Computed values

* spinel zinc aluminum selenide: hybrid DFT (HSE06) computed bandgap energy 2.50 eV [measured: ZnAl2Se4 (I-4): band gap 3.52 eV (13 K, optical energy gap)]
* Ga3AlNAs3 in R3m: DFT (PBEsol) computed bandgap energy 0.00 eV
* wurtzite gallium nitride, (Sn_{Ga} + Vac_{N}) complex: DFT (r2SCAN) (+2/+1) double donor level above the valence band 1.83 eV, (+1/0) donor level above the valence band 2.00 eV
* Mg2Zr2Sc in I4/mmm: DFT (LDA) density of states within about 0.2 eV of the Fermi energy 0.809 states/eV per atom
* PbSn2Br6 in R-3m: r²SCAN+rVV10 E(VB) − E(VB−1) 0.14 eV
* Zr2WSi2 in P4/mbm: OFR2 ΔEf -0.74 eV per atom
* ScAuZn11 in C2/m: DFT (r2SCAN) real part of the dielectric constant at a wavelength of 633 nm -6.0, absorptive part ε2 of the complex permittivity for 633 nm light 24
* LuZr3 in Pmm2: DFT (PBEsol) incompressibility 85 GPa